Simulation summary

Compound & Symmetry & Case & Theory & Result & measured \\
\hline
tetragonal Cu2FeSe4Si & #121 & - & r2SCAN and PBEsol+U & ε_inf 10.5; lattice contribution to the permittivity ε_latt 1.49; index of refraction (n) 3.23; optical anisotropy Δn 0.079; reflectance R (hν < Eg) 0.278; optical polarizability 30.5 Å³ per formula unit & - \\
tetragonal Ga2InZn2 & #139 & - & r²SCAN & interband contribution to ε2 at 0.5 eV 87; interband contribution to ε2 at 0.75 eV 84; interband contribution to ε2 at 1 eV 55; interband contribution to ε2 at 1.25 eV 49; interband contribution to ε2 at 1.5 eV 68; interband contribution to ε2 at 2 eV 31 & - \\
tetragonal Ag2KPS4 & #121 & with r2SCAN cell and atomic positions & evGW0 & theoretical band gap 2.7 eV & optical gap = 2.92 eV (at an unstated temperature, from a Tauc plot) \\
orthorhombic CoCuNiTa & #47 & - & PBEsol & density of states N(E) averaged over approximately EF ± 0.2 eV 1.334 states/eV per atom; avg. Fermi velocity vF 1.884 10⁵ m/s; Hill shear modulus 41.87 GPa; VRH-averaged elastic modulus E 118.4 GPa; Poisson's ratio (Voigt–Reuss–Hill average) 0.414; vL (polycrystal) 4.811 km/s & - \\
orthorhombic ClH2O2Yb & #62 & - & r2SCAN+rVV10 & dNN(O–H) 0.97 angstrom; dNN(Yb–O) 2.28 angstrom; dNN(H–Cl) 2.45 angstrom & - \\
orthorhombic BaN4Sr2W & #31 & - & r²SCAN & energy above the convex hull 82 meV atom⁻¹; cohesive energy Ec 5.21 eV/atom; density 5.63 g/cc; SOC-corrected formation energy -1.109 eV/atom & - \\
tetragonal ordered Hg0.6Zn0.4Te & #119 & [001] axis strained uniaxially by +1.2% & PBEsol & lowest zone-centre optic mode frequency (negative when imaginary) 19.86 cm⁻¹ & - \\
cubic Li3Pd & #225 & - & r²SCAN & elastic shear modulus 14.0 GPa; Young's modulus (Y) 37.5 GPa; Poisson ratio (ν) 0.33; density 3.65 g/cc; bulk modulus under hydrostatic loading 37.9 GPa; universal anisotropy index (5G_V/GR + KV/KR − 6) 6.8 & - \\